Y3Pd (Pnma): theory against experiment

### Band gap
| source | value | notes |
|---|---|---|
| HSE06 | 0.00 eV | calculated |
| PBEsol | 0.00 eV | calculated |
| mBEEF | 0.00 eV | calculated |
| LDA | 0.00 eV | calculated |
| r²SCAN+rVV10 | 0.00 eV | calculated |
| r2SCAN | 0.00 eV | calculated |
| lab | 0 eV | metallic, no gap |